Simulation summary

Experimentally, CaZn2 (Imma) has a = 4.591, b = 7.337, c = 7.667 Å (on the paper's own axes). r2SCAN0 predicts that CaZn2 [Imma] has a lattice parameter a of 4.594 Å, a unit-cell edge length b of 7.367 Å and a lattice constant c of 7.518 Å. r2SCAN meta-GGA predicts that an O-for-N substitution (site 1 of 3) in orthorhombic BaSr₂MoN₄ [Pmn2₁, No. 31] (1-in-16 replacement) has a lattice parameter a of 8.125 Å, a unit-cell edge length b of 6.794 Å, a lattice constant c of 5.866 Å, a mean separation between the doped site and its nearest neighbour (NN) of 2.062 Å and a ΔV_atom/V_atom of -0.050 %. When WB (I41/amd) is measured, a = 3.115, c = 16.93 Å (α, MoB type). revTPSS gives tetragonal WB a lattice parameter a of 3.119 Å and a lattice constant c of 16.842 Å. HSE06 hybrid DFT predicts that LaYCu2O4 [P-3m1] has a lattice parameter a of 3.679 Å, a lattice constant c of 11.41 Å, a ρ of 5.199 g cm⁻³ and a mean nearest-neighbour distance of 1.955 Å. r2SCAN meta-GGA predicts that orthorhombic Ba₄AsI₅ [Immm, No. 71] has a lattice parameter a of 5.055 Å, a unit-cell edge length b of 9.316 Å, a lattice constant c of 20.11 Å, a ρ of 4.415 g cm⁻³ and a mean nearest-neighbour distance of 3.406 Å. In the lab, LaSi (Pnma) shows a = 8.392, b = 3.999, c = 6.062 Å (X-ray diffraction, on the paper's own axes). BEEF-vdW predicts that FeB-type LaSi [Pnma] has a lattice parameter a of 8.478 Å, a unit-cell edge length b of 4.002 Å and a lattice constant c of 6.045 Å. r2SCAN meta-GGA gives a Cd-for-Ga substitution in hexagonal Ti₄GaSiC₂ [P6̄m2, No. 187] (1-in-4 replacement) a lattice parameter a of 3.068 Å, a lattice constant c of 13.19 Å, an average distance from the impurity site to the 12 nearest atoms of 2.977 Å and a ΔV_atom/V_atom of 1.361 %. r2SCAN meta-GGA predicts that tetragonal ordered Sc₀.₇₅In₀.₂₅N [I4/mmm, No. 139] (1.5 GPa) has a lattice parameter a of 4.536 Å, a lattice constant c of 9.101 Å, a ρ of 5.421 g cm⁻³, a mean nearest-neighbour distance of 2.242 Å, a shortest center-to-vertex distance in the Sc coordination polyhedron of 2.198 Å and a maximum first-shell bond length around scandium of 2.275 Å. Measurements on Sr2Ta2O7 (Cmcm) find a = 3.938, b = 27.199, c = 5.693 Å (on the paper's own axes). r2SCAN meta-GGA gives orthorhombic Sr₂Ta₂O₇ [Cmcm, No. 63] a lattice parameter a of 3.958 Å, a unit-cell edge length b of 27.32 Å, a lattice constant c of 5.702 Å, a ρ of 6.995 g cm⁻³, a mean nearest-neighbour distance of 2.042 Å and a shortest center-to-vertex distance in the Sr coordination polyhedron of 2.487 Å. r2SCAN+D3(BJ) gives trigonal AlAsSiS [P3m1, No. 156] a lattice parameter a of 3.633 Å, a lattice constant c of 7.847 Å, a ρ of 3.001 g cm⁻³ and a mean nearest-neighbour distance of 2.340 Å. r2SCAN meta-GGA gives Ba2Ag3In [Cm] a lattice parameter a of 11.45 Å, a unit-cell edge length b of 5.087 Å, a lattice constant c of 8.228 Å, a ρ of 6.756 g cm⁻³, a mean nearest-neighbour distance of 3.086 Å and a ∠(a, c) of the conventional cell of 133.0 deg. r2SCAN meta-GGA predicts that triclinic Hf₂Zr₁₆Zn₃N₃ [P1, No. 1] (middle pair) has a lattice parameter a of 7.673 Å, a unit-cell edge length b of 7.738 Å, a lattice constant c of 8.888 Å and a minimum distance between the two hafnium atoms of 3.419 Å. r2SCAN meta-GGA gives a Sr-for-K substitution (site 2 of 2) in orthorhombic K₂Li₄AsSb [Pmm2, No. 25] (1-in-8 replacement) a lattice parameter a of 4.623 Å, a unit-cell edge length b of 6.544 Å, a lattice constant c of 6.703 Å, an average distance from the impurity site to the 12 nearest atoms of 3.594 Å and a ΔV_atom/V_atom of -0.392 %. r2SCAN meta-GGA gives tetragonal BaPtN [P4₂/mmc, No. 131] a lattice parameter a of 3.862 Å, a lattice constant c of 8.434 Å, a ρ of 9.148 g cm⁻³, a mean nearest-neighbour distance of 2.240 Å, a shortest center-to-vertex distance in the N coordination polyhedron of 1.931 Å and a maximum first-shell bond length around nitrogen of 1.931 Å. In the lab, Y (P63/mmc) shows a = 3.67 Å (hexagonal). revPBE gives hcp Y [P63/mmc] a lattice parameter a of 3.689 Å and a lattice constant c of 5.730 Å. In the lab, Cs5P5Se12 (P-4) shows a = 13.968, c = 7.546 Å (292 K, diffraction). SCAN gives Cs5P5Se12 [P-4] a lattice parameter a of 14.108 Å and a lattice constant c of 7.596 Å. In experiments on CoNiSi (Pnma), a = 4.964 Å (powder, Guinier X-ray diffraction, on the paper's own axes). GGA-PBEsol gives orthorhombic CoNiSi [Pnma, No. 62] a lattice parameter a of 4.916 Å, a unit-cell edge length b of 3.650 Å, a lattice constant c of 6.985 Å, a ρ of 7.723 g cm⁻³, a mean nearest-neighbour distance of 2.284 Å and a mean Si–neighbor distance (10 nearest neighbors) of 2.386 Å. r2SCAN meta-GGA gives monoclinic W₄BC [P2/c, No. 13] (-1.5% isotropic strain within the (100) plane) a lattice parameter a of 4.789 Å, a unit-cell edge length b of 6.031 Å, a lattice constant c of 5.215 Å, a ρ of 16.72 g cm⁻³, a mean nearest-neighbour distance of 2.111 Å and a shortest center-to-vertex distance in the W coordination polyhedron of 2.095 Å. GGA-PBEsol gives a Sb-for-S substitution (site 1 of 3) in trigonal ordered GeS₀.₅Se₀.₅ [P3m1, No. 156] (1-in-12 replacement) a lattice parameter a of 3.836 Å, a lattice constant c of 19.59 Å, an average distance from the impurity site to the 6 nearest atoms of 2.794 Å and a ΔV_atom/V_atom of 0.950 %. r2SCAN meta-GGA gives monoclinic ordered InAs₀.₂Sb₀.₈ [Cm, No. 8] a lattice parameter a of 15.16 Å, a unit-cell edge length b of 4.579 Å, a lattice constant c of 11.20 Å, a ρ of 5.581 g cm⁻³, a mean nearest-neighbour distance of 2.765 Å and a ∠(a, c) of the conventional cell of 119.6 deg. r2SCAN meta-GGA gives tetragonal Hf₃Ga₂ [P4/mbm, No. 127] a lattice parameter a of 7.224 Å, a lattice constant c of 3.661 Å, a ρ of 11.73 g cm⁻³ and a mean nearest-neighbour distance of 2.682 Å. When Sc2S3 (Fddd) is measured, the density is 2.91 g/cm³. HSE06 hybrid DFT gives orthorhombic Sc₂S₃ [Fddd, No. 70] a lattice parameter a of 7.417 Å, a unit-cell edge length b of 10.41 Å, a lattice constant c of 22.09 Å, a ρ of 2.898 g cm⁻³, a mean nearest-neighbour distance of 2.554 Å and a shortest center-to-vertex distance in the Sc coordination polyhedron of 2.551 Å. r2SCAN meta-GGA gives a B-for-C substitution in monoclinic Mn₂FeGaC [P2/m, No. 10] (1-in-6 replacement) a lattice parameter a of 3.749 Å, a unit-cell edge length b of 4.019 Å, a lattice constant c of 4.018 Å, an average distance from the impurity site to the 6 nearest atoms of 1.996 Å and a ΔV_atom/V_atom of 0.736 %. r2SCAN meta-GGA predicts that triclinic K₃ZnF₆ [P1̄, No. 2] (-3% isotropic strain within the (001) plane) has a lattice parameter a of 5.808 Å, a unit-cell edge length b of 5.815 Å, a lattice constant c of 6.422 Å, a ρ of 3.096 g cm⁻³, a mean nearest-neighbour distance of 2.134 Å and a shortest center-to-vertex distance in the F coordination polyhedron of 1.916 Å.